Simulation summary

compound  space group  case  functional  remark  result  observed
cubic barium calcium ruthenium oxide Ba₂CaRuO₆(110)  Fm-3m, no. 225  film thickness 11.7 Å  vdW-DF2  not the ground state  density of states within about 0.2 eV of the Fermi level 0.330 states/eV per atom; spin polarisation near the Fermi level 96.11 %; largest spin moment on one atom 1.573 μB  -
tetragonal mercury cadmium telluride HgCdTe₂  I-42d, no. 122  300 K  r2SCAN+rVV10  -  lattice thermal conductivity 0.66 W/(m K); isotopically pure lattice thermal conductivity 0.67 W/(m K); lattice thermal conductivity in 100 nm grains 0.50 W/(m K); lattice thermal diffusivity 0.57 mm²/s; isochoric heat capacity 1.17 MJ/(m³ K); heat capacity weighted anharmonic linewidth percent of frequency 5.8  -
rhombohedral SrIn₂As₂O₇  R32, no. 155  -  DFT-r2SCAN  has imaginary modes  most imaginary phonon frequency -62 cm-1; highest phonon frequency 891 cm-1; highest longitudinal phonon frequency at gamma 891 cm-1  -
CsCl-type YCd(100)  -  outermost layer Cd, subsurface Y  DFT-r2SCAN  -  work function 4.03 eV  -
KAlF4  P4/mmm  -  r2SCAN shifted to the HSE06 gap  -  onset of direct absorption at 1 per μm 9.76 eV; computed onset above band gap 0.48 eV; onset of direct absorption at 10 per μm 10.56 eV; direct absorption at 589 nm 0.00 per μm; efficiency of an ideal solar cell 0.5 μm thick by direct absorption 0.0 %  -
BaCe2MnS5  I4/mcm  -  DFT-r2SCAN  -  site moments (Ce) 0.98 μB  -
orthorhombic cesium uranium titanium telluride CsUTiTe₅  Pmma, no. 51  -  DFT-r2SCAN  -  energy of formation -1.03 eV/atom  -
SrCa2Mg9  R-3m  neutral Mg vacancy (site 3 of 3), 48-atom cell, from the pure elements  WC  doubtful: it includes the strain energy of another functional's geometry  defect formation energy 1.03 eV  -
Ba3Ga2Ge2  Immm  -2.4% biaxial strain in the (001) plane  DFT-r2SCAN  -  computed band gap 0.00 eV  -
C13H10I2N2O  C2/c  -  r2SCAN+rVV10 shifted to the HSE06 gap  -  refractive index at 589 nm (at 27° from c) 1.77; refractive index at 589 nm (along b) 1.89; refractive index at 589 nm (at 29° from a) 2.25  -
cubic intermetallic Ni₂Bi  Fd-3m, no. 227  -  optB88-vdW  -  volume 16.0 Å³/atom  -
monoclinic InSb₂Se₄Br  C2/m, no. 12  -  optB88-vdW  -  volume 28.4 Å³/atom  volume 27.35 Å³/atom (293 K, diffraction)
cubic intermetallic MgNbRuAl  F-43m, no. 216  -  r2SCAN + SOC  -  valence spin splitting 18 meV; conduction spin splitting 0.00 meV; conduction spin splitting coefficient α 0.06 eV Å  -
α-quartz SiO2  P3221  Al on Si's site next to Ga on Si's site  DFT-HSE06  -  binding energy (positive if they attract) (Fermi level at mid-gap) -1.30 eV; binding energy (positive if they attract) (Fermi level at the conduction band's bottom) -1.30 eV; binding energy (positive if they attract) (between neutral defects) 0.59 eV  -
monoclinic SbSiSe₄  C2/m, no. 12  -  r2SCAN+rVV10  -  density 4.24 g/cm³; energy above competing phases 136 meV/atom; cohesive energy 3.31 eV/atom  -
tetragonal iron bismuth oxide FeBiO₄  I4₁/a, no. 88  pressurized to 6 GPa  PBEsol+DMFT  -  largest lasting moment of a d shell in the paramagnet 3.227 μB; largest instantaneous moment of a d shell 3.475 μB  -